Simulation summary

[optB86b-vdW] 2H-NbSe2: heat of formation = -0.87 eV/atom
[PBEsol+D3(BJ)] β-BeO: theoretical direct band gap = 7.242 eV; vs experiment: BeO (wurtzite, P63mc): band gap = 10.6 eV
[r²SCAN] monoclinic K2SrSnI6 (P2/m): theoretical minimum direct band gap = 3.02 eV
[PBE] monoclinic PbS3O6 (C2): net magnetic moment μ = 0.00 μ_B/atom
[r²SCAN] AuHgGaP2 (I212121): ρ = 8.80 g/cm^3, cohesion energy = 2.74 eV/atom, DOS(EF) = 0.083 per eV per atom
[r²SCAN] RbTa(PO4)2 (C2/c), temperature: 300: phonon mean free path at 50% cumulative lattice thermal conductivity at 300 K (BTE, r2SCAN) = 1.4 nm
[r²SCAN] orthorhombic FeRh3 (Cmmm): ρ = 11.24 g/cm^3, energy relative to competing phases = 27 meV/atom, cohesion energy = 5.34 eV/atom, DOS(EF) = 0.93 per eV per atom
[r2SCAN+rVV10] CoO2 (Pnnm): heat of formation = -1.19 eV/atom
[r2SCAN+rVV10] cubic AgSbSe2 (Fd-3m): cell volume per atom = 23.5 Å³ per atom
[PET-OMAD-S (machine-learned potential)] ferroelectric LiNbO3 (R3c) (remark: without LO-TO splitting): highest-frequency Γ mode without LO–TO splitting = 864 cm^-1; vs experiment: LiNbO3 (R-3): highest zone-centre phonon = 738 cm⁻¹ (powder, Raman scattering)
[r²SCAN] CsCaCo4As4 (P4/mmm): heat of formation = -0.47 eV/atom
[GW (G0W0@PBEsol)] BN (Fmm2): theoretical direct band gap = 6.232 eV; vs experiment: BN (hexagonal (layered), P63/mmc): smallest direct gap = 6.42 eV (film, 300 K, photocurrent excitation spectroscopy)
[r2SCAN+rVV10] RbRuBrF5 (Amm2): ρ = 3.81 g/cm^3, energy relative to competing phases = 47 meV/atom, cohesion energy = 3.78 eV/atom
[r2SCAN+rVV10] hexagonal NaLiSn (P6_3/mmc): minimum principal-axis plasma energy ħω_p,min = 3.79 eV, flat-surface solar absorptance = 42 %, plasmonic FOM (−Re ε/Im ε) at 1064 nm = 1.83, R(1064 nm) = 72 %, daylight transmittance at a film thickness of 10 nm = 80 %, polarization contrast in reflectance at 1064 nm = 37 points
[PBEsol] cubic CoNi3Al4 (Im-3m): net magnetic moment μ = 0.09 μ_B/atom
[r²SCAN] monoclinic BiZrF7 (P2_1): ρ = 4.85 g/cm^3, energy relative to competing phases = 26 meV/atom, cohesion energy = 4.95 eV/atom
[PBE] trigonal CCr2 (P-3m1) (remark: without LO-TO splitting): highest-frequency Γ mode without LO–TO splitting = 689 cm^-1
[rev-vdW-DF2, at 0 K, by one route] monoclinic ZrSn2F8 (C2): Ps = 28.9 μC cm⁻²
[PBEsol] Si: silicon with 2 Pt and 2 H added, in charge state −2, structure 2c0b57: ΔE vs. initial structure = -0.49 eV
[r²SCAN] Ruddlesden-Popper Sr2TiO4: isotopically pure average lattice thermal conductivity at 300 K (r2SCAN, BTE) = 6.05 W m-1 K-1, four-phonon contribution to the total scattering rate of heat-carrying phonons at 300 K (BTE, r2SCAN) = 12 %
[r²SCAN] La2LuYSb2 (P-4m2): heat of formation = -1.00 eV/atom
[GFN1-xTB (tight binding)] tetragonal Ge3C (P-4m2) (remark: without LO-TO splitting): highest-frequency Γ mode without LO–TO splitting = 441 cm^-1
[r²SCAN] cubic VCrRh6 (Fm-3m): compression modulus = 256 GPa
[PBE] cubic LaOsP (P2_13): ρ = 9.43 g/cm^3, energy relative to competing phases = 234 meV/atom, cohesion energy = 6.20 eV/atom, DOS(EF) = 0.42 per eV per atom
[PET-MAD-S 1.6 (machine-learned potential)] hexagonal AgGa (P-6m2): softest optical mode frequency at q = 0 (negative if unstable) = 59.78 cm^-1
[r²SCAN] monoclinic AgCrF5 (C2/c): ρ = 4.57 g/cm^3, energy relative to competing phases = 1 meV/atom, cohesion energy = 3.88 eV/atom
[r²SCAN] Li3Zn2OsO6 (C2/m): net magnetic moment μ = 0.00 μ_B/atom
[HSE06] tetragonal Cu2ZnTiSe4 (I-4): theoretical energy band gap = 1.52 eV
[r2SCAN+rVV10] Cs3HgH4Cl (I4/mcm): heat of formation = -0.66 eV/atom
[the Bethe-Salpeter equation (on r2SCAN's bands)] tetragonal TiOF2 (P4/mmm): BSE-calculated electron–hole binding energy of the lowest-lying spin-singlet exciton = 0.962 eV, first bright exciton energy above S1 = 60 meV, total oscillator strength of the first bright excitonic transition = 9.53 per nm³, E(S1) − E(T1) = 106.6 meV
[HSE06] MgAlSe2Br (P3m1): theoretical energy band gap = 2.73 eV
[r²SCAN] rhombohedral BaBiF6 (R-3): optical dielectric constant calculated with r2SCAN = 3.00